Q: What does DFT-r2SCAN give for the (10-10) surface of Ti10Ga3As3 [P-62m]?
A: The E$_{vac}$ − E$_{F}$ is 4.44 eV.

Q: What does r2SCAN+rVV10 give for SrLiKCl$_{4}$ [P2$_{1}$/m, #11]?
A: The density-of-states mass of conduction electrons is 0.46 m₀, the effective density of states in the conduction band at room temperature is 7.9e+18 cm^-3, the gap to the next-higher conduction band is 0.77 eV, the m$_{h}$* is 1.5 m₀, the density-of-states mass m$_{d}$* for holes is 3.9 m₀ and the VB effective density of states at room temperature is 1.9e+20 cm^-3.

Q: What does DFT-r2SCAN give for AgVF6 [R-3]?
A: The calculated direct band gap is 1.20 eV.

Task: estimate the r2SCAN+rVV10 with HSE06 band edges result for Si(110) on an YNiBi(110) substrate.
Answer: valence band offset (Si relative to YNiBi) -0.17 eV and conduction band offset (Si relative to YNiBi) 0.73 eV

Q: What does DFT-r2SCAN give for CoNi5Ir2 [Pbam]?
A: The average Co Bader charge is 0.42 e, the average Ni Bader charge is 0.16 e and the average Ir Bader charge is -0.60 e.

When AgAlTe2 (I-42d) is measured, the volume is 29.31 Å³/atom (diffraction).
Q: What does MACE-MPA-0 (machine-learned potential) give for AgAlTe$_{2}$ (silver aluminum telluride) [Cm, #8]?
A: The atomic volume is 32.0 Å³ per atom.

Q: What does DFT-r2SCAN give for HgPdF$_{6}$ [R$\bar{3}$, #148]?
A: The B$_{0}$ is 37 GPa.

Q: What does r2SCAN+rVV10 give for cotunnite-type europium(II) chloride (300 K)?
A: The κ$_{L}$ ∥ a (within one 100 nm grain) is 0.76 W/m·K, the b-axis lattice thermal conductivity of a single 100 nm grain is 0.76 W/m·K and the grain-interior phonon thermal conductivity parallel to c at 100 nm grain size is 0.69 W/m·K.

Task: estimate the r2SCAN shifted to the HSE06 gap result for CuCeOSe [P4/nmm, #129].
Answer: calculated offset of the absorption onset above the band gap 0.03 eV, E$_{onset}$ (direct absorption, α = 10/μm) 3.08 eV, α$_{dir}$(589 nm) 0.00 per μm and maximum theoretical PV efficiency for a 0.5-micrometer-thick absorber (direct absorption only) 10.5 %

Task: estimate the DFT-r2SCAN result for PtTi$_{3}$N [Cmcm, #63].
Answer: number of 3d electrons per titanium atom in filled states 2.7, E$_{F}$-referenced center of mass of the occupied Ti 3d partial DOS -2.33 eV, number of 5d electrons per platinum atom in filled states 8.8, E$_{F}$-referenced center of mass of the occupied Pt 5d partial DOS -4.27 eV, number of 2p electrons per nitrogen atom in filled states 4.2 and E$_{F}$-referenced center of mass of the occupied N 2p partial DOS -5.35 eV

Q: What does DFT-r2SCAN give for PtMn$_{5}$ [Cmmm, #65] ([001], [100] shear strain component = +1.12%)?
A: The net spin moment is 0.00 Bohr magnetons per atom.

Q: What does DFT-r2SCAN give for ScIr2Zn [P4/mmm]?
A: The B$_{0}$ is 201 GPa.

Q: What does r2SCAN+U give for Ni$_{6}$O$_{7}$ [P$\bar{1}$, #2] (300 K)?
A: The frequency at 50% cumulative lattice thermal conductivity for 100 nm grains is 100 cm^-1 and the frequency at 90% cumulative lattice thermal conductivity for 100 nm grains is 207 cm^-1.

Q: What does DFT-r2SCAN give for GaCoU [P$\bar{6}$2m, #189]?
A: The shear modulus of elasticity is 52 GPa.

Task: estimate the r2SCAN+U result for Mn$_{3}$Fe$_{2}$NbP$_{6}$O$_{24}$ [P1, #1].
Answer: average Mn Bader charge 1.98 e, average Fe Bader charge 1.57 e, average Nb Bader charge 2.99 e, average P Bader charge 3.90 e and average O Bader charge -1.48 e

Task: estimate the r2SCAN+rVV10 with HSE06 band edges result for MgSiN$_{2}$(010) on a Ca$_{3}$BN$_{3}$(110) substrate.
Answer: valence band offset (MgSiN$_{2}$ relative to Ca$_{3}$BN$_{3}$) -1.45 eV and conduction band offset (MgSiN$_{2}$ relative to Ca$_{3}$BN$_{3}$) 2.85 eV

Q: What does r2SCAN+U give for a neutral Zn vacancy in Mo$_{3}$Zn$_{2}$Ag$_{2}$O$_{12}$ [P1, #1] (Zn-rich)?
A: The ΔE$_{f}$ is 4.88 eV.

Q: What does DFT-r2SCAN give for In$_{4}$Fe$_{2}$Sc$_{5}$ [Pbam, #55]?
A: The distance between the nearest scandium and iron atoms is 2.64 angstrom, the distance between the nearest iron and indium atoms is 2.77 angstrom and the distance between the nearest scandium and indium atoms is 2.99 angstrom.

Experimentally, TiS3 (P21/m) has a highest zone-centre phonon of 556 cm⁻¹ (monoclinic, 300 K, Raman spectroscopy).
Task: estimate the revPBE+D3 result for TiS3 [P21/m] (remark: without LO-TO splitting).
Answer: highest Γ-point phonon frequency 533 cm^-1

Task: estimate the DFT-r2SCAN result for Rb$_{2}$Mo$_{3}$O$_{10}$ (rubidium trimolybdate) [C2/c, #15].
Answer: Froehlich coupling parameter of the electron polaron 15.7, hole Fröhlich parameter α$_{h}$ 12.0 and averaged LO-phonon energy E$_{LO}$ 37 meV

Task: estimate the DFT-r2SCAN result for fcc plutonium dihydride.
Answer: density of electronic states at ε$_{F}$ 0.016 per eV per atom

Task: estimate the DFT-PBEsol result for SnZnCo [Amm2, #38].
Answer: average DOS within approximately ±0.4 eV of the Fermi level 0.630 states/eV per atom

Task: estimate the DFT-r2SCAN result for TbCuAl [P-62m].
Answer: mean ε2 over 800–2500 nm (interband only, no Drude term) 33

Q: What does DFT-r2SCAN give for SnMg$_{4}$Sr$_{2}$Ge$_{3}$ [P$\bar{4}$m2, #115]?
A: The atomic volume is 24.4 Å³ per atom.